Simulation summary

| crystal | symmetry | case | functional | remark | result | measured |
|---|---|---|---|---|---|---|
| Fe5Co2Ni5 | C2/m | - | EAM (force field) | - | V/N 11.3 Å3/atom | - |
| Li2NbO6Ta | P4mm, No. 99 | - | r2SCAN | signs depend on the cell's orientation | EO coefficient r51 17.5 pm/V; EO coefficient r33 11.2 pm/V; EO coefficient r13 6.58 pm/V | - |
| GaIn6Mg | P4/mmm, No. 123 | - | r2SCAN | - | modulus of rigidity (G) 8.2 GPa; Young's modulus 23.2 GPa; ν 0.41; density 6.68 g/cm^3; modulus of hydrostatic compression 45.0 GPa; universal anisotropy index (5G_V/GR + KV/KR − 6) 0.43 | - |
| AlIr2Zn | - | slab cut parallel to the (110) plane, thickness ≈ 13 Å, Co substituted for the outermost Ir | r2SCAN | - | work function Φ 4.88 eV | - |
| Ag3Hf3S8 | R-3m, No. 166 | - | r2SCAN | - | V/N 22.0 Å3/atom | - |
| Co2MgV (110) | P4/mmm, No. 123 | 4.0-Å-thick slab | r²SCAN+rVV10 | doubtful: it includes the strain energy of another functional's geometry | γ_surf 2.17 J/m² | - |
| AsCaPt | I4_1md, No. 109 | - | r2SCAN | - | density of states at the Fermi level 0.35 per eV per atom | - |
| GdO4Pd2 | I4_1/a, No. 88 | - | r2SCAN | - | magnitude of the O quadrupole coupling constant 6.01 MHz; highest nuclear quadrupole resonance frequency of oxygen 1.71 MHz | - |
| MgS2 | Pa-3, No. 205 | - | rSCAN | - | direction-averaged hole mass mh (harmonic mean) 0.996 m_e | - |
| Hf11Ru | Immm, No. 71 | -1.2% biaxial strain parallel to (010) | r2SCAN | - | maximum first-shell bond length around ruthenium 2.884 Å; strain along the (010) plane normal 1.718 % | - |
| wurtzite-stannite Cu2GeMnSe4 | - | - | HSE06 | - | calculated band gap 1.32 eV | band gap = 1.48 eV |
| I4/mmm BaO2(001) on P-3m1 ZrSe2(0001) | - | - | r²SCAN+rVV10 with HSE06 band edges | - | hole barrier from the film into the substrate -0.46 eV; electron barrier from the substrate into the film 2.55 eV | - |
| Fm-3m TiN(100) on P-3m1 CaMg2N2(0001) | - | - | r²SCAN+rVV10 | - | minimum interfacial distance 1.95 Å; interface dipole 1.10 eV | - |
| amorphous TiTaOx (Ti:Ta = 72:28) | - | - | r²SCAN+rVV10 | a learned potential made the glass | density 5.273 g/cm^3; Young's modulus 107.730 GPa; average cation CN 5.620; bond length (mean) 1.947 Å; E_form -3.199 eV/atom | - |
| Ge2W | I4/mmm, No. 139 | - | r2SCAN | - | product of resistivity and electron mean free path in the ab plane 43.70 10⁻¹⁶ Ω m²; ρ0λ along c 31.05 10⁻¹⁶ Ω m² | - |
| In2O5Ra2 | Ima2, No. 46 | radium self-interstitial | r²SCAN with HSE06 band edges | further charges may be stable | ε(+2/+1) − Ev 1.83 eV; Ec − ε(+2/+1) 0.06 eV; ε(+1/0) − Ev 1.87 eV; Ec − ε(+1/0) 0.01 eV | - |
| zinc-blende CdS | F-43m | +6.75% shear strain between [001] and [110] | HSE06 | - | calculated band gap 1.97 eV | unstrained CdS (zincblende, F-43m): band gap = 2.4 eV (300 K, direct) |
| MgSeO3 (magnesium selenite) | Pnma, No. 62 | aluminum on the magnesium site, under the most favorable growth conditions for the defect | r²SCAN with HSE06 band edges | further charges may be stable | E_f(q = +1, EF = E_VBM) -0.68 eV | - |
| ReI3 (rhenium(III) iodide) | P2_1/m, No. 11 | interstitial hydrogen | HSE06 | - | ε(+1/0) − Ev 0.46 eV; Ec − ε(+1/0) 0.87 eV; ε(0/−1) − Ev 1.10 eV; Ec − ε(0/−1) 0.23 eV | - |
| NaRuAlH6 | F-43m | - | r2SCAN | - | theoretical weight loss on complete H2 release 3.85 % | - |
| Mg2VAs3 | Cmc21 | - | HSE06 | - | enthalpy of formation -0.32 eV/atom | - |
| TiGa2 | I41/amd | - | r2SCAN | - | r2SCAN λ⟨ω²⟩ with spin-orbit correction where applied 126 meV²; electron-phonon-coupling-weighted log-average phonon energy 21.1 meV | - |
| Au4S3Tl2 | Pmmn, No. 59 | - | r2SCAN | - | electric field gradient Vzz at Tl -9.47 ×10²¹ V/m²; quadrupole asymmetry parameter for thallium 0.44 | - |
| ordered Cd0.8Zn0.2O | R3m, No. 160 | T/K = 300 | r2SCAN | - | lattice thermal conductivity κL of an individual 100 nm crystallite along the a axis 6.0 W/mK; lattice thermal conductivity κL of an individual 100 nm crystallite along the b axis 6.0 W/mK; κL along c in a single 100 nm grain 3.3 W/mK | - |
| Co4Fe3Pt | P4/mmm, No. 123 | - | r2SCAN | - | nearest-neighbour bond length d(Fe–Co) 2.43 Å; nearest-neighbour bond length d(Co–Pt) 2.56 Å | - |
| Co2GaMn | P4/mmm, No. 123 | initialized in form 1 of P4/mmm | r²SCAN+SOC | - | net spin moment 1.28 μB/atom | Co2GaMn (L21 full Heusler (Cu2MnAl type), Fm-3m): saturation moment per atom = 1.012 μB (magnetometry) |
| ScSe3Zr | C2/m, No. 12 | - | r2SCAN | - | unscreened Drude plasma energy 3.23 eV; lowest of the three principal unscreened plasma energies 2.44 eV; energy of the lowest plasmon mode 1.42 eV; width of the transparent window on the high-energy side of the plasmon 0.00 eV; total solar absorptance of an opaque surface 65 %; visible transmittance T_vis at a film thickness of 10 nm 58 % | - |
| GaSb0.067N0.933 | F-43m, No. 216 | substitutionally disordered alloy | r2SCAN | - | V/N 12.2 Å3/atom | - |
| Ca(SCN)2 (calcium thiocyanate) | C2/c, No. 15 | nitrogen self-interstitial | r²SCAN with HSE06 band edges | - | zero-phonon line (ZPL) for electron capture at q = 0 2.30 eV; relaxation energy E_rel (electron capture, initial charge 0) 0.56 eV; average phonon energy for electron capture in charge state 0 75 meV; Huang–Rhys factor S (lower bound, electron capture, q = 0) 7.4; classical barrier for nonradiative electron capture in the 0 charge state 1.38 eV; Eem (radiative e⁻ capture, initial charge 0) 1.75 eV | - |
| ecandrewsite (zinc metatitanate) | - | mobile holes (h⁺) | PBEsol on HSE06 bands | Along at least one direction, the mobility isn't converged; The power factor isn't converged with the carriers' mesh of wavevectors | drift mobility along the a axis at 300 K 12 cm²/Vs; carrier drift mobility in the c direction at 300 K 12 cm²/Vs | - |
| CoI12Y7 | R-3, No. 148 | - | r²SCAN+rVV10 shifted to the HSE06 gap | - | n∞ 2.69; electronic dielectric constant 7.21; 589 nm refractive index 2.16; long-wavelength birefringence 0.224; optical anisotropy Δn (589 nm) 0.445; E_onset (direct absorption, α = 1/μm) 0.74 eV | - |
| YB12 (yttrium dodecaboride) | Fm-3m, No. 225 | T/K = 600 | r2SCAN | metallic, and in good metals electrons carry most of the heat; by r2SCAN, their part is 83 W/(m K) at 300 K; the lattice part leaves out scattering by electrons, so may be too high | phonon thermal conductivity 15 W/mK; lattice thermal conductivity without isotope scattering 16 W/mK; polycrystalline lattice thermal conductivity (100 nm grain size) 12 W/mK; phonon thermal diffusivity 3.7 mm²/s; volumetric heat capacity at constant volume 4.18 MJ/(m³ K); anharmonic linewidth/frequency (heat-capacity-weighted, %) 1.7 | - |